Simulation summary

tetragonal Al6AgBa in P4/mmm, #123 by DFT (r2SCAN) (remark: metallic, and in good metals electrons carry most of the heat) => electronic thermal conductivity κ_e at 300 K estimated using the Wiedemann-Franz law 36 W/(m·K), B/G 1.74, longitudinal acoustic velocity 5.35 km/s, S-wave velocity V_S 3.05 km/s, Debye velocity 3.39 km/s, θ_D 363 K, minimum lattice thermal conductivity 0.82 W/(m·K)
triclinic AlIn3As2Sb2 in P1, #1 by r²SCAN+D4 => theoretical largest spacing between adjacent energy levels near the Fermi level 0.351 eV, theoretical HOMO-LUMO energy gap ΔE_HL 0.351 eV
orthorhombic BeSiAsP(110) surface in I212121, #24 by DFT (r2SCAN) => surface energy γ 1.1 J m⁻²
MnCuZnGa in F-43m by DFT (r2SCAN) => spontaneous magnetization 0.79 T, spin polarization at the Fermi level -43 %
AgCoS2 in P63/mmc by DFT (r2SCAN) (remark: without LO-TO splitting) => highest phonon wavenumber at q = 0 (without LO–TO splitting) 415 1/cm
Tl3HgZn2F9 in P-3m1 by DFT (r2SCAN) => ΔE(VB1–VB2) 0.00 eV
tetragonal IrYPO in P4/nmm, #129 by DFT (r2SCAN) => luminous transmittance of a 10 nm thick film 49 %, hyperbolic window width 0.65 eV, mean interband ε″ (800–2500 nm) 3.5
trigonal Ni2PtCo3 in P3m1, #156 by DFT-PBEsol => mean density of states in a window of roughly ±0.2 eV centred on E_F 1.157 states/eV per atom, near-E_F spin polarization -71.05 %, largest local spin magnetic moment μ_spin 1.745 μB, orbital magnetic moment of the most magnetic element 0.081 μB
monoclinic BiIn3Se in P21/m, #11 by r²SCAN+rVV10 => α_s (opaque sample) 47 %, luminous transmittance of a 10 nm thick film 17 %, hyperbolic window width 0.00 eV, mean interband ε″ (800–2500 nm) 19
monoclinic VAs2(001) surface in C2/m, #12, As-terminated, with V beneath by DFT (r2SCAN) => workfunction 5.1 eV
ScCoNi2C in P4/mmm by DFT (r2SCAN) => shear modulus 71.4 GPa, elastic modulus (E) 191 GPa, Poisson's coefficient ν 0.34, density 6.83 g/cm3, bulk modulus B 193 GPa, universal elastic anisotropy index 1.5
monoclinic Nb8C2N in C2/m, #12 by DFT (r2SCAN) => ⟨V_Bader⟩(Nb) 16.4 Å³, ⟨V_Bader⟩(C) 11.6 Å³, ⟨V_Bader⟩(N) 9.8 Å³
tetragonal Pt3PdNi2 in P4/mmm, #123 by DFT (r2SCAN) => resistivity × MFP, worst axis 9.31 ×10⁻¹⁶ Ω m², current spin polarization 19 %
CsIn5Bi2 in P3m1, on the lattice of CsNa5Bi2 by HSE03 => theoretical band-gap energy 0.0 eV
trigonal Sn3TiS6Te2 in P3m1, #156, neutral sulfur-site vacancy (VS) (site 5 of 6), 36-atom simulation cell by r²SCAN+D3(BJ) => mean outward relaxation of the nearest neighbours around the defect 0.069 Å, largest displacement magnitude among host-lattice atoms 0.627 Å
NdMgNi4H7 in F-43m by DFT (r2SCAN) (remark: 4f levels left out) => theoretical band-gap energy 0.0 eV
hexagonal Ga2Fe3Cr3B in P-62m, #189 by DFT (r2SCAN) => density 7.28 g/cm3, energy relative to competing phases 214 meV atom⁻¹, cohesive energy (E_coh) 4.00 eV atom⁻¹, D(E_F) 0.48 per eV per atom
trigonal NpAgLiCl6 in P-31c, #163 by r²SCAN+U => magnetic moment per atom 0.3 Bohr magnetons per atom
non-crystalline Hf0.82La0.18O1.91 by r²SCAN+rVV10 (remark: a learned potential made the glass; this method failed its lab check; its conductivities tend to be low) => Allen–Feldman thermal conductivity κ_AF at 300 K 0.798 W/(m·K), thermal diffusivity coefficient at 300 K 0.325 mm²/s
monoclinic Cd2Ge2As3P in C2, #5, neodymium replacing cadmium (NdCd) by hybrid DFT (HSE06) (remark: 4f levels left out) => (1+/0) thermodynamic transition level above the valence band edge 0.82 eV, donor ionization energy (1+/0) 0.00 eV
monoclinic CuPt2Rh3 in C2/m, #12 by DFT (r2SCAN) => ⟨V_Bader⟩(Rh) 13.8 Å³, ⟨V_Bader⟩(Pt) 16.3 Å³, ⟨V_Bader⟩(Cu) 10.3 Å³
La4NSeS2 in P2/m by DFT (r2SCAN) => reflectance dip wavelength 550 nm, minimum reflectance of the dip 8 %
orthorhombic Al6Cu6Sr in Immm, #71 by DFT (r2SCAN) => resistivity × MFP, worst axis 17.2 ×10⁻¹⁶ Ω m²
rhombohedral MoLaN3 in R3c, #161 by DFT (r2SCAN) => Fröhlich α (electrons) 1.04, stabilisation energy of the electron polaron 72 meV, polaron mass for electrons 1.1 m_e, Fröhlich coupling constant α for holes 1.16, stabilisation energy of the hole polaron 79 meV, polaron mass for holes 1.6 m_e
Ca2PbMgBr8 in P2/m by r²SCAN+rVV10 => average volume per atom 31 Å^3/atom
rhombohedral PtS2 in R-3m, #166 by r²SCAN+rVV10 => E_form -0.4 eV atom⁻¹ [expt.: PtS2 (trigonal, P-3m1): formation enthalpy -109 kJ/mol, or -0.377 eV/atom]
trigonal SnGa2Au2Ba in P-3m1, #164 by DFT (r2SCAN) => R(450 nm) 62 %, R(550 nm) 65 %, R(633 nm) 68 %, R(650 nm) 69 %
Tl(0001) on YTaO4(−111) (M′-fergusonite structure) by r²SCAN+rVV10 (remark: this method failed a lab check: a work of adhesion's change between two substrates) => W_sep 0.41 J m⁻², adhesion work (no more than twice the surface energy of the metal) 0.41 J m⁻², contact angle (CA) 98 °
triclinic Na2SO4·8H2O in P-1, #2 by r²SCAN+rVV10 => B/G 2.39, longitudinal acoustic velocity 5.12 km/s, S-wave velocity V_S 2.66 km/s, Debye velocity 2.97 km/s, θ_D 437 K, minimum lattice thermal conductivity 1.4 W/(m·K)
tetragonal RhLaGe3 in I4mm, #107 by PET-OMAD-S (machine-learned potential) (remark: without LO-TO splitting) => highest phonon wavenumber at q = 0 (without LO–TO splitting) 259 1/cm [expt.: highest zone-centre phonon 267.1 cm⁻¹ (body-centred tetragonal, non-centrosymmetric, single crystal, 10 K, Raman scattering)]
hexagonal WC in P-6m2, dilute Au solute by DFT (r2SCAN) (remark: it replaces W) => enthalpy of solution at saturation 5.27 eV, solute relaxation volume 3.1 Å³ per solute atom
monoclinic AuAgI2 in Cc, #9 by DFT (r2SCAN) => shear modulus 5 GPa, elastic modulus (E) 12 GPa